- AlB3N4 in P6_3mc, No. 186: PBEsol highest zone-centre vibration of the computed cell 1046 cm⁻¹, energy of mixing from AlN and BN in the P63mc structure 218.5 meV/atom
- NaPbP in P6_3/mmc, No. 194: r2SCAN with spin-orbit coupling inversion energy by r2SCAN (negative if inverted) -1.19 eV
- YbAgSb in Pnma: r²SCAN net moment 0.0 μB per atom
- CrSiO2F2 in Cmcm, No. 63: r2SCAN+rVV10 energy of formation -2.8 eV per atom
- Si co-doped with B (10^19.15 cm⁻³) and As (10^19.1 cm⁻³) and grown at 1200 °C: VASP (PBEsol with hybrid band edges) (remark: in holes, at the solubility limit) log10 of the doping limit per cm³ 19.92
- Mg3FeO4 in R-3m, No. 166: r2SCAN+U (remark: the magnetic order is undecided) largest atomic moment 3.49 μB, magnetisation 0.61 T, lead of parallel spins over the best other order 0.0 meV per magnetic atom
- Hf2TiNbN4 in I-4m2, No. 119: SevenNet-l3i5 (machine-learned potential) energy of formation -1.6 eV per atom
- Ca3Ni4In4 in I-43m, No. 217: r²SCAN density 5.84 g/cm³, energy above competing phases 15 meV/atom, cohesive energy 3.49 eV/atom, states at Fermi level 0.47 per eV per atom
- Ga3Sc2AlP3N3 in Cm, No. 8: MACE-MPA-0 (machine-learned potential) shear modulus (Hill average) 35.25 GPa, Young's modulus (Hill average) 92.97 GPa, highest zone-centre vibration of the computed cell 516.8 cm⁻¹, energy of mixing from Ga3Sc2AlN6 and Ga3Sc2AlP6 in the P31m structure 13.90 meV/atom, Poisson's ratio (Hill average) 0.319, longitudinal speed of sound in a polycrystal 5.796 km/s
- MgAl2P2 in P63/mmc: r²SCAN density 2.39 g/cm³, energy above competing phases 106 meV/atom, cohesive energy 3.70 eV/atom
- KLiBr2 in P4/mmm: PBE+D3 hole mass (harmonic mean over directions) 1.127 m_e
- LiNdO2 in R-3m: r²SCAN density 5.55 g/cm³, energy above competing phases 190 meV/atom
- RbSbCl2F4 in C2/m, No. 12: r²SCAN net moment 0.0 μB per atom
- Bi2O3 (bismuth sesquioxide) in P-3m1, No. 164: r2SCAN+rVV10 shear modulus 34 GPa, Young's modulus 94 GPa [measured: Bi2O3 (β (tetragonal)): Young's modulus = 90 GPa (490 nm film on fused quartz, (021) oriented, nanoindentation)]
- Na2In in I4/mcm: r²SCAN (remark: doubtful) density of states within about 0.2 eV of the Fermi level 0.377 states/eV per atom
- Ba3Hf2O7 in I4/mmm, No. 139: a fit to the RPA's screening (on r2SCAN's bands) inverse range of the screening 1.40 Å⁻¹
- Bi2BrF5 in Pm, No. 6: HSE06 calculated least direct gap 4.95 eV
- Sr(SeCN)2 in C2/c, No. 15: r2SCAN+rVV10 net moment 0.0 μB per atom
- antifluorite Li2Se in Fm-3m, at 1.5 GPa: PBEsol on HSE06 bands + spin-orbit coupling electron mobility at 300 K (mean over directions) 145.9 cm²/(V s), hole mobility at 300 K (mean over directions) 36.07 cm²/(V s)
- WIr2Al in P4/mmm: r²SCAN resistivity times mean free path, ρλ (mean over directions) 13.78 10⁻¹⁶ Ω m², resistivity times mean free path, ρλ (in the basal plane) 13.46 10⁻¹⁶ Ω m², resistivity times mean free path, ρλ (along c) 14.45 10⁻¹⁶ Ω m², Poisson's ratio (Hill average) 0.250, longitudinal speed of sound in a polycrystal 5.559 km/s, transverse speed of sound in a polycrystal 3.211 km/s
- CrTiN2 in Pmm2, No. 25: PBE net moment 0.0 μB per atom
- matlockite-type barium chlorofluoride: TASK calculated excess of the least direct gap over the band gap in TASK 0.00 eV
- LaOsIrB2 in C2/c, No. 15: r²SCAN density 11.73 g/cm³, energy above competing phases -37 meV/atom, cohesive energy 7.03 eV/atom, states at Fermi level 0.21 per eV per atom
- LiBeSi2P in P3m1: r2SCAN, of the electrons alone refractive index 3.416, birefringence 0.245
- HoZn3 in Pnma: r²SCAN volume 18 Å³ per atom [measured: volume = 18.45 Å³/atom (diffraction)]
- As2O3 in Cc: r2SCAN+D4 net moment 0.0 μB per atom
- Na3TeCl in Pm-3m, No. 221: r2SCAN+rVV10 calculated band gap 2.3 eV
- Li5ON in R-3m, No. 166: r²SCAN volume 8 Å³ per atom
- Ba3CrTe4Br in I4/mcm, No. 140: PBE density 5.34 g/cm³, energy above competing phases 117 meV/atom, cohesive energy 3.64 eV/atom
- HgZn2S2Te in P3m1, No. 156: PET-OMAD-S (machine-learned potential) lowest optical phonon at the zone centre (negative if imaginary) 31.04 cm⁻¹
- Cs2MgH4 in C2/m: r²SCAN energy of formation -0.3 eV per atom
- ordered In0.25Al0.75P in P-4m2, No. 115: rSCAN (remark: doubtful: it includes the strain energy of another functional's geometry) energy of formation -0.7 eV per atom